Ba8PtAu4 (R-3m, #166); r2SCAN; daylight through a 10 nm film 57 %; width of hyperbolic range 0.00 eV; mean interband ε2 from 800 to 2500 nm 27
hexagonal Mn5Si3; rev-vdW-DF2; energy of formation -0.34 eV/atom; vs measured: formation enthalpy = -48 kcal/mol, or -0.26 eV/atom (D88, 298 K)
Li2CuAt3 (Cc); r2SCAN+rVV10; electrons per atom (filled shells, Cu 3d) 9.9; band centre from the valence band top (filled shells, Cu 3d) -1.00 eV; electrons per atom (filled shells, At 6p) 5.6; band centre from the valence band top (filled shells, At 6p) -2.58 eV
SrAuZnSi2 (I-4m2, #119); WC; volume 19.0 Å³/atom
MgCdO2 (R3m), at 2 GPa; HSE06; calculated band gap 2.19 eV
spinel MgCo2O4, (1 0 0)-oriented surface, no spin; r2SCAN; surface ionization energy 4.87 eV
Zr4Cu2S (C2/m, #12); r2SCAN; reflectance (450 nm) 42 %; reflectance (550 nm) 49 %; reflectance (633 nm) 54 %; reflectance (650 nm) 55 %
Ta2OTe4Br10 (P-1, #2); r2SCAN+rVV10; nearest neighbours (Ta–O) 1.88 Å; nearest neighbours (Ta–Br) 2.47 Å; nearest neighbours (Te–Te) 2.71 Å
Pt4Pd3Sb (C2/m); HSEsol; density of states within about 0.4 eV of the Fermi level 0.649 states/eV per atom
Ba5Nb4O15 (P-3m1), Ca substituting for Nb (3-fold site), 1 in 4; LDA+U; net spin moment of the cell 3 μB; largest spin moment on one atom 0.952 μB
Mn2AsPO7 (Cm, #8); HSE06; calculated band gap 4.26 eV
RbCu2AuS2 (C2/m); r2SCAN+rVV10 shifted to the HSE06 gap; calculated onset above band gap 0.41 eV; onset of direct absorption at 10 per μm 3.00 eV; direct absorption at 589 nm 0.00 per μm; efficiency of an ideal solar cell 0.5 μm thick by direct absorption 8.2 %
amorphous In10Ge8As50Se32; r2SCAN+rVV10 (remark: a learned potential made the glass; this method failed its lab check; its conductivities tend to be low); Allen-Feldman thermal conductivity at 300 K 0.176 W/(m K); thermal diffusivity at 300 K 0.120 mm²/s
Ca3As2 (P-3m1, #164); r2SCAN+rVV10; field gradient Vzz (As) 1.67 ×10²¹ V/m²; field gradient's asymmetry (As) 0.00; quadrupole coupling size (As) 12.5 MHz; highest NQR line (As) 6.27 MHz
Ag3RhF6 (P2_1/c, #14); r2SCAN; shear modulus 8.3 GPa; Young's modulus 23.7 GPa; Poisson ratio 0.43; density 6.38 g/cm³; hydrostatic bulk modulus 50.7 GPa; universal anisotropy index 2.2
monoclinic CuF2 (P2_1/c, #14), at 300 K; r2SCAN; frequency below which heat is carried in 100 nm grains (50%) 92 cm-1; frequency below which heat is carried in 100 nm grains (90%) 299 cm-1
CaPbCl2I2 (P-1, #2); rVV10; transverse speed of sound in a polycrystal 1.008 km/s; elastic Debye temperature 102.6 K
Ag2In (I4/mmm); r2SCAN; wavelength (dip in reflectance) 430 nm; reflectance (dip in reflectance) 68 %
SrAgAu (Pnma, #62); r2SCAN; permittivity at 633 nm (ε1) -3.3; permittivity at 633 nm (ε2) 19
MnFe5Al3 (Fmm2); PET-OMat-S (machine-learned potential); bulk modulus 163 GPa
V2Rh5Si (Pbam, #55); r2SCAN; shear modulus 98 GPa; Young's modulus 259 GPa
Hf2ZrN (Cmmm, #65); PBEsol (remark: without LO-TO splitting); top optical phonon 633 cm-1
BiRhSe (P2_13, #198), O substitutional on Se (OSe), in the growth that favours it most; r2SCAN with HSE06 band edges; formation energy with Fermi level at valence band top (charge 0) 1.53 eV
elpasolite Cs2AgBiCl6; r2SCAN+rVV10 shifted to the HSE06 gap; onset of direct absorption at 10 per μm 3.83 eV; direct absorption at 589 nm 0.00 per μm; efficiency of an ideal solar cell 0.5 μm thick by direct absorption 0.1 %
ThTe2I2 (C2/m, #12); r2SCAN+rVV10; mean phonon frequency (Th) 97 cm-1; mean phonon frequency (Te) 95 cm-1; mean phonon frequency (I) 81 cm-1
MnSeO4 (Pnma, #62); r2SCAN+U (remark: without LO-TO splitting); top optical phonon 923 cm-1
NdCo5P3 (Pnma, #62); r2SCAN; energy of formation -0.71 eV/atom
Ca2P2S6 (P2_1/c, #14), As substitutional on S (AsS), site 4e at 0.27 0.69 0.95, in the growth that favours it most; r2SCAN with HSE06 band edges; formation energy with Fermi level in mid gap 1.46 eV
amorphous Si0.8Mg0.2O1.4N0.267; r2SCAN+rVV10 (remark: a learned potential made the glass); density 2.61 g/cm³
RbAg2H3 (Immm, #71); r2SCAN+D4; volume 14.8 Å³/atom
Hf2Mo3N6 (P63/mcm); r2SCAN; volume 11.1 Å³/atom
BN (Fmm2, #42), +5.4% shear strain between [001] and [010]; vdW-DF3-opt2 (remark: without LO-TO splitting); top optical phonon 1350 cm-1; vs measured: unstrained BN (hexagonal, P63/mmc): highest zone-centre phonon = 1370 cm⁻¹ (Lorentz oscillator parameters from literature infrared data)